Computed values

According to r2SCAN+rVV10, Cs2EuH4 [I4/mmm] has an average electron effective mass of 0.70 m_e.

According to r2SCAN+rVV10, Na4ZnP2 [R-3m] has an average electron effective mass of 0.25 m_e.

According to r2SCAN, FeTeS [Pmn21] has an average electron effective mass of 0.80 m_e.

At the PBEsol+D3 level, LiCaP [P63/mmc] shows an average electron effective mass of 0.47 m_e.

According to r2SCAN, K2ReO3 [P6_3/mcm] has an average electron effective mass of 23.00 m_e.

According to r2SCAN+rVV10, Cs4La3NpS8 [R-3m] has an average electron effective mass of 0.60 m_e.

According to r2SCAN, Tl2Cu2Zr3S8 [C2/m] has an average electron effective mass of 0.86 m_e.

At the r2SCAN+rVV10 level, Ca3GeBr2 [Immm] shows an average electron effective mass of 0.38 m_e.

According to mTASK, AuTaBr6 [R-3] (at 2 GPa) has an average electron effective mass of 0.77 m_e.

According to r2SCAN+rVV10, C11H11BrO2S [P-1] has an average electron effective mass of 3.70 m_e.

According to r2SCAN+rVV10, C15H18O3S [P2_1] has an average electron effective mass of 7.40 m_e.

According to r2SCAN, ScBr2I [C2/m] (remark: doubtful) has an average electron effective mass of 1.47 m_e.

According to r2SCAN, LaYO3 (lanthanum yttrium oxide) [R-3] has an average electron effective mass of 0.64 m_e.

At the LDA level, CCl3F [Pnma] (at 6 GPa) (remark: doubtful) shows an average electron effective mass of 3.43 m_e.

At the r2SCAN+rVV10 level, UBrClF [R3m] shows an average electron effective mass of 5.40 m_e.

According to r2SCAN+rVV10, AgHgBr2Cl [P2_1/m] has an average electron effective mass of 0.33 m_e.

According to r2SCAN+U, TlCr3O8 [P-3] has an average electron effective mass of 2.80 m_e.

According to r2SCAN+rVV10, C5H15NO7P2 [P-1] has an average electron effective mass of 1.20 m_e.

According to r2SCAN, Cu2InGaSe2S2 [Fmm2] has an average electron effective mass of 0.09 m_e.

According to r2SCAN+rVV10, KPb2SbCl8 [P2/m] has an average electron effective mass of 0.68 m_e.

At the r2SCAN+rVV10 level, Rb3HoSb2Te6 [C2/m] shows an average electron effective mass of 0.46 m_e.

At the r2SCAN+rVV10 level, AgIn5S8 [P-42m] shows an average electron effective mass of 0.21 m_e. As measured, AgIn5S8 (alloy, Fd-3m) has an electron mass of 0.2 m_e (fit to temperature-dependent Hall data).

At the r2SCAN level, Li2AcPuO6 [R-3] shows an average electron effective mass of 15.00 m_e.

According to r2SCAN+rVV10, HS2IO8 [P2_1/c] has an average electron effective mass of 3.50 m_e.

According to r2SCAN+U+rVV10, CaFe2Br8 [C2/m] has an average electron effective mass of 11.00 m_e.

According to PBEsol+D3(BJ), LiAgB2S4 [I-4] (+3.38% shear strain between [110] and [001]) has an average electron effective mass of 0.44 m_e.

At the r2SCAN+rVV10 level, C6H6CoN8O4 [C2/c] shows an average electron effective mass of 20.00 m_e.

According to r2SCAN, HfZrGeO6 [P3m1] has an average electron effective mass of 1.25 m_e.

At the HLE17 level, K2CP2 [C2/m] shows an average electron effective mass of 1.51 m_e.

At the r2SCAN level, ZrP2O7 (zirconium pyrophosphate) [Pa-3] shows an average electron effective mass of 1.30 m_e.

At the PBEsol level, ZrSnSi2O8 [I-4] (+3% biaxial strain in the (001) plane, other dimensions held) shows an average electron effective mass of 0.42 m_e.

At the r2SCAN level, Zr3Au4Sn4 [I-42m] shows an average electron effective mass of 0.66 m_e.